compound, symmetry, method, remark, result, observed
Tm2Te5O13, P-1, r2SCAN+rVV10, 4f levels left out, E_exf 49.2 meV/Å²; E_exfoliation 69 meV per atom; ionization potential of the 2D sheet 5.80 eV; single-layer electron affinity 2.23 eV, -
Pt6Cu2Al, P4_2/mnm, r2SCAN, -, orbital-resolved DOS at EF for Pt 5d (eV⁻¹ per Pt atom) 0.56; orbital-resolved DOS at EF for Cu 3d (eV⁻¹ per Cu atom) 0.22; orbital-resolved DOS at EF for Al 3p (eV⁻¹ per Al atom) 0.12, -
La2Pt3AgAl4, P-4m2, r2SCAN, -, DOS at the Fermi level 0.68 per eV per atom, -
InGaAs2(001) [zincblende (100)] on top of AgGaS2(101), -, r2SCAN+rVV10, -, W_sep 0.78 J/m2; shortest interatomic distance across the interface 2.54 Å; interface dipole Δ -0.48 eV, -
LaRhGa4, Pmma, r2SCAN, -, real dielectric function ε1(633 nm) 3.4; ε2 at 633 nm 35, -
Ti11Mn8SnH8, C2/m, r2SCAN, -, formation energy -0.29 eV atom⁻¹, -
ordered Mg0.5Cd0.5O, I-42d, r2SCAN, -, highest infrared-active longitudinal optical mode frequency 624 cm-1, -
Mn2VGa, Fm-3m, r2SCAN + spin-orbit coupling, -, spin contribution to the magnetization 0.93 T, "saturation moment per atom 0.47 μB (polycrystal, 5 K, magnetometry)"